Simulation summary

Within DFT (r2SCAN), Mg3Ga2 [No. 127] is found to have a NN Ga–Ga separation of 2.59 angstrom and a minimum magnesium–gallium bond distance d_min of 2.78 angstrom.
Ca2MgZn4Si3 [No. 115] was studied in DFT (r2SCAN), where its imaginary dielectric function ε2 (interband only) at 3 eV equals 21 and its imaginary dielectric function ε2 (interband only) at 5 eV equals 6.6.
Within HLE16, the (110) surface plane of LiLuNiGe [No. 216] (8.7 Å thick) is found to have a vacuum work function of 2.51 eV.
Within DFT (r2SCAN), Ag2Au5Zn5 [No. 12] is found to have a real part of the dielectric function at 633 nm of -17 and an imaginary part of the dielectric function at 633 nm of 11.
In the lab, Pb3O2(SeO3) (Cmc21) shows a density of 8.007 g/cm³ (orthorhombic, X-ray density). plumboselite (Pb3O2(SeO3)) [Cmc21] was studied in r2SCAN+rVV10, where its formation energy relative to the convex hull equals 0.0 meV atom⁻¹, its cohesion energy equals 4.15 eV/atom, its density ρ equals 8.08 g/cm^3 and its DFT+SOC formation energy equals -1.144 eV/atom.
Within DFT (LDA), YLuGe2O7 [C2] (remark: doubtful: it includes the strain energy of another functional's geometry) is found to have a mixing enthalpy with respect to C2/m Lu2Ge2O7 and C2/m Y2Ge2O7 of -3.398 meV atom⁻¹.
Experiment gives Ca2SiO4 (Pnma) a refractive index of 1.654 (powder, at 589 nm, greatest principal value, petrographic microscope). Within r2SCAN+D3(BJ), γ-Ca2SiO4 is found to have a minimum optical phonon frequency ω_min at the Γ point (imaginary modes negative) of 73.80 cm-1, a mean clamped-ion dielectric constant of 2.831 and an orientationally averaged refractive index in the long-wavelength limit of 1.683.
Pd4AuSn [C2/m] was studied in DFT (r2SCAN), where its modulus of rigidity (G) equals 41.5 GPa, its modulus of elasticity in tension equals 115 GPa, its Poisson ratio equals 0.38, its density ρ equals 12.8 g/cm^3, its bulk modulus equals 165 GPa and its universal anisotropy index A^U equals 1.3.